Computed values

## monoclinic CdSnSbP in Cc
r2SCAN+rVV10 results
bulk modulus: 55 GPa

## Y2Ge in Pnma
r2SCAN+rVV10 results
largest atomic moment: 0.40 μB
magnetisation: 0.28 T
size of the spin polarisation at Fermi level: 3 %
lead of parallel spins over the best other order: 19 meV per magnetic atom

## cubic Sr6In2O in Fm-3m
r2SCAN meta-GGA results
states at the Fermi level: 0.70 per eV per atom

## La2MnTiS6 in P21/c
r2SCAN meta-GGA results
rms displacement at 298 K (Ti, a): 0.109 Å
rms displacement at 298 K (Ti, b): 0.114 Å
rms displacement at 298 K (Ti, c): 0.101 Å
rms displacement at 298 K (S, a): 0.103 Å
rms displacement at 298 K (S, b): 0.095 Å
rms displacement at 298 K (S, c): 0.096 Å

## PtSeTe in P-3m1, neutral Pt vacancy (next to 3 Se and 3 Te), 36-atom cell, from the pure elements
rVV10 results
formation energy: 1.9 eV

## rhombohedral BaNi2Ir in R-3m
r2SCAN meta-GGA results
bulk modulus: 95 GPa

## SrMg3Cl8 in R-3m
r2SCAN+rVV10 results
electron mass (in the ab plane): 0.50 m_e
electron mass (along c): 0.43 m_e

## 2-MnP4 in P-1
HSE06+D3 results
volume: 14 Å³/atom
lab value: volume = 14.61 Å³/atom (diffraction)

## tetragonal YbVO4 in I4_1/amd, at 600 K
r2SCAN meta-GGA results
lattice thermal conductivity: 2.6 W/(m K)
isotopically pure lattice thermal conductivity: 2.6 W/(m K)
lattice thermal conductivity in 100 nm grains: 2.3 W/(m K)
lattice thermal diffusivity: 0.90 mm²/s
isochoric heat capacity: 2.93 MJ/(m³ K)
heat capacity weighted anharmonic linewidth percent of frequency: 7.4

## tetragonal Hf5Au3 in P4/mmm
DFT (PBEsol) results
density of states within about 0.2 eV of the Fermi level: 0.711 states/eV per atom

## YCdCr2O8 in I-4m2
HSE06 hybrid DFT results
computed band gap: 1.5 eV

## monoclinic Ag2HgGeTe3S in Cm
r2SCAN + SOC results
remark: The undoped crystal's own electrons and holes change the coefficient by 10 μV/K or more up to 10¹⁹ per cm³ at 600 K and up to 10²⁰ at 900 K, and the second set's often at heavier doping and lower temperature too. Those values, of which some even have their sign reversed, hang on the gap, and on giving electrons and holes the same relaxation time. r2SCAN usually makes a gap too narrow. HSE06 gives these bands a gap of 0.62 eV
undoped conductivity over relaxation time (third, 300 K): 0.0028 ×10¹⁸ per Ω m s
undoped conductivity over relaxation time (third, 600 K): 0.16 ×10¹⁸ per Ω m s
undoped conductivity over relaxation time (third, 900 K): 0.85 ×10¹⁸ per Ω m s